First-principles data

1. AgV2Te4 [I41/amd]: r2SCAN+rVV10 ΔE$_f$ -0.37 eV atom⁻¹
2. tetragonal Ti$_3$Ga [#139]: r2SCAN ΔE$_f$ -0.35 eV atom⁻¹
3. Sc2Zn3Ge [Fmmm]: PBEsol ΔE$_f$ -0.51 eV atom⁻¹
4. monoclinic LiSrBO$_3$ [#14]: HSE06 ΔE$_f$ -2.73 eV atom⁻¹
5. orthorhombic HfZr$_2$N [#36]: r2SCAN ΔE$_f$ -1.03 eV atom⁻¹
6. tetragonal TiSn$_2$ [#139]: LDA (remark: doubtful: it includes the strain energy of another functional's geometry) ΔE$_f$ -0.19 eV atom⁻¹
7. tetragonal niobium-tin [#123]: r2SCAN ΔE$_f$ 0.04 eV atom⁻¹ [measured: NbSn0.3333 (alloy, Pm-3n): formation enthalpy = -21.59 kJ/mol (298 K, Knudsen effusion mass spectrometry at high temperature)]
8. Sr2LaIn3 [Cmmm]: r2SCAN ΔE$_f$ -0.57 eV atom⁻¹
9. HfAuGa [F-43m]: PET-OMat-S (machine-learned potential) ΔE$_f$ -0.50 eV atom⁻¹
10. Y5InSn2 [I4/mcm]: r2SCAN ΔE$_f$ -0.70 eV atom⁻¹
11. monoclinic Tl$_3$AcU$_2$Te$_6$ [#12]: r2SCAN+rVV10 ΔE$_f$ -0.99 eV atom⁻¹
12. monoclinic ThB$_2$O$_5$ [#15]: r2SCAN ΔE$_f$ -3.18 eV atom⁻¹
13. orthorhombic TaRu$_2$ [#71]: r2SCAN ΔE$_f$ -0.05 eV atom⁻¹
14. tetragonal MgZnSn$_2$As$_4$ [#82]: r2SCAN+SOC ΔE$_f$ -0.33 eV atom⁻¹
15. rhombohedral K$_2$H$_6$GeO$_6$ [#148]: r2SCAN ΔE$_f$ -1.44 eV atom⁻¹
16. orthorhombic Pd$_2$PtCu$_2$ [#65]: r2SCAN ΔE$_f$ -0.04 eV atom⁻¹
17. monoclinic K$_3$NaV$_2$Cl$_9$ [#12]: r2SCAN+U+rVV10 ΔE$_f$ -1.89 eV atom⁻¹
18. monoclinic C$_8$H$_8$BrNSe$_2$ [#4]: HSE06+D3(BJ) (remark: doubtful: it includes the strain energy of another functional's geometry) ΔE$_f$ 0.03 eV atom⁻¹
19. TlAg3VSe4 [P-43m]: r2SCAN+rVV10 ΔE$_f$ -0.34 eV atom⁻¹
20. rhombohedral HgIn$_2$ZrBr$_6$ [#146]: r2SCAN+rVV10 ΔE$_f$ -1.03 eV atom⁻¹
21. Sc3Zn4Ga2 [C2/m]: r2SCAN ΔE$_f$ -0.53 eV atom⁻¹
22. orthorhombic Sc$_3$Zr$_{13}$ [#38]: r2SCAN ΔE$_f$ 0.07 eV atom⁻¹
23. hexagonal Hf$_3$Zr$_3$FeSb$_2$ [#189]: r2SCAN ΔE$_f$ -0.52 eV atom⁻¹
24. orthorhombic BiGaO$_4$ [#65]: HSE06 ΔE$_f$ -1.17 eV atom⁻¹
25. orthorhombic Lu$_2$RuCu$_3$Si$_4$ [#28], no spin: r2SCAN ΔE$_f$ -0.65 eV atom⁻¹
26. orthorhombic InAl$_2$AsSb$_2$ [#44]: PBEsol ΔE$_f$ -0.18 eV atom⁻¹
27. Ca3SnTe4 [Cmmm]: HSE06 ΔE$_f$ -1.43 eV atom⁻¹
28. monoclinic Sc$_2$Zr$_2$Co$_2$In$_5$ [#10]: r2SCAN ΔE$_f$ -0.43 eV atom⁻¹
29. tetragonal silver orthosilicate [#86]: r2SCAN ΔE$_f$ -1.12 eV atom⁻¹
30. InVO4 [Cmcm]: r2SCANh ΔE$_f$ -2.29 eV atom⁻¹
31. orthorhombic Al$_4$GaP$_4$As [#44]: vdW-DF-cx (remark: doubtful: it includes the strain energy of another functional's geometry) ΔE$_f$ -0.53 eV atom⁻¹
32. cubic strontium stannate: r2SCAN ΔE$_f$ -2.45 eV atom⁻¹